First-principles data

- Ti₆BP₂ [P6̄2m, No. 189]: DFT-r2SCAN titanium 3d density of states at the Fermi energy per eV per titanium atom 0.40, boron 2p density of states at the Fermi energy per eV per boron atom 0.033, phosphorus 3p density of states at the Fermi energy per eV per phosphorus atom 0.038
- fcc thallium metal: DFT-r2SCAN atomic volume 29.8 Å^3/atom; vs experimental value: Tl (P63/mmc): volume 28.57 Å³/atom (297 K, diffraction)
- Y₂SiI₂ [P3̄m1, No. 164]: r2SCAN+rVV10 ab-plane hole mass 0.65 m_e, hole effective mass along the c axis 10 m_e
- Mg4TiPt5 [P4/mmm]: DFT-r2SCAN small-sphere absorption in water over the 400–700 nm range 19 μm²/μm³, small-sphere absorption in water over the 700–1350 nm range 3.8 μm²/μm³